Simulation summary

Experimentally, VCaO3 (Pnma) has a Sommerfeld coefficient of 9.25 mJ/(mol K²) (below 20 K, by heat-pulse calorimetry, on a polycrystal). According to PBEsol+DMFT, cubic VCaO3 has an electronic heat capacity coefficient γ of 7.130 mJ/(mol K²). According to PBEsol+DMFT, Zn2GeVP4 (I-4) has an electronic heat capacity coefficient γ of 23.568 mJ/(mol K²). According to PBEsol+DMFT, Ru3Rh5 (Pmm2) has an electronic heat capacity coefficient γ of 27.248 mJ/(mol K²). According to PBEsol+DMFT, Ni2PdPtCr4 (Cmmm) (at 10 gigapascals) has an electronic heat capacity coefficient γ of 30.904 mJ/(mol K²). According to PBEsol+DMFT, Al2NiCuCo4 (Cmmm) has an electronic heat capacity coefficient γ of 78.488 mJ/(mol K²). At the PBEsol+DMFT level, FeNbTa4 (C2/m) shows an electronic heat capacity coefficient γ of 13.086 mJ/(mol K²). At the PBEsol+DMFT level, NiIrSc2 (Fm-3m) shows an electronic heat capacity coefficient γ of 5.708 mJ/(mol K²). At the PBEsol+DMFT level, NiPt2Co (P4/mmm) shows an electronic heat capacity coefficient γ of 59.88 mJ/(mol K²). According to PBEsol+DMFT, Ti3FeN (Cmcm) has an electronic heat capacity coefficient γ of 10.330 mJ/(mol K²). At the PBEsol+DMFT level, PdNiNb (Pmmm) (periodic 1/1 multilayer) shows an electronic heat capacity coefficient γ of 6.045 mJ/(mol K²). At the PBEsol+DMFT level, the (0001) surface of Co3Ni3Cu (P63/m) (10.0 Å film) shows an electronic heat capacity coefficient γ of 178.99 mJ/(mol K²). At the PBEsol+DMFT level, MoHf2C2N (Imm2) shows an electronic heat capacity coefficient γ of 6.360 mJ/(mol K²). At the PBEsol+DMFT level, Mo3WNb2 (Cmm2) shows an electronic heat capacity coefficient γ of 8.754 mJ/(mol K²). According to PBEsol+DMFT, NiCoPtIr3 (Pm) (periodic 1/1 multilayer) has an electronic heat capacity coefficient γ of 67.14 mJ/(mol K²). At the PBEsol+DMFT level, cubic perovskite BaNbO3 (Pm-3m) shows an electronic heat capacity coefficient γ of 4.385 mJ/(mol K²). According to PBEsol+DMFT, CoCsS2 (Immm) (under uniaxial strain of -3.6% in the [001] direction, other dimensions fixed) has an electronic heat capacity coefficient γ of 21.492 mJ/(mol K²). At the PBEsol+DMFT level, CaRhP (P63/mmc) (on the lattice of CaAuP) shows an electronic heat capacity coefficient γ of 5.565 mJ/(mol K²). According to PBEsol+DMFT, Li5Ni7 (Pmm2) has an electronic heat capacity coefficient γ of 66.56 mJ/(mol K²). At the PBEsol+DMFT level, W2VN3 (R32) shows an electronic heat capacity coefficient γ of 9.252 mJ/(mol K²). According to PBEsol+DMFT, CuMnHf4 (P4/mmm) has an electronic heat capacity coefficient γ of 32.502 mJ/(mol K²). According to PBEsol+DMFT, TiPd2 (I4/mmm) (-3% uniaxial strain along [001]) has an electronic heat capacity coefficient γ of 5.424 mJ/(mol K²). At the PBEsol+DMFT level, the (110) face of NiRh2Ge (Fm-3m) (thickness t = 4.2 Å) shows an electronic heat capacity coefficient γ of 36.904 mJ/(mol K²). According to PBEsol+DMFT, CoFeY (Imma) has an electronic heat capacity coefficient γ of 57.06 mJ/(mol K²). According to PBEsol+DMFT, orthorhombic PdGe has an electronic heat capacity coefficient γ of 1.082 mJ/(mol K²). According to PBEsol+DMFT, V6CN2 (P-31m) (cell parameters taken from Ta6CN2) has an electronic heat capacity coefficient γ of 22.905 mJ/(mol K²). At the PBEsol+DMFT level, CdZn5Fe (Ama2) shows an electronic heat capacity coefficient γ of 10.941 mJ/(mol K²). At the PBEsol+DMFT level, CaNiGeSi2 (I4mm) shows an electronic heat capacity coefficient γ of 3.540 mJ/(mol K²). At the PBEsol+DMFT level, CoRu2W (P4/mmm) shows an electronic heat capacity coefficient γ of 10.260 mJ/(mol K²). At the PBEsol+DMFT level, HfV2Si6 (C222) shows an electronic heat capacity coefficient γ of 7.479 mJ/(mol K²). At the PBEsol+DMFT level, AuCuBa2O4 (P4/mmm) ((100)-plane biaxial strain: -3%) shows an electronic heat capacity coefficient γ of 20.608 mJ/(mol K²). According to PBEsol+DMFT, Al3NiPtCu (P4mm) has an electronic heat capacity coefficient γ of 4.266 mJ/(mol K²). At the PBEsol+DMFT level, V2CuSe6 (C2/m) shows an electronic heat capacity coefficient γ of 13.851 mJ/(mol K²).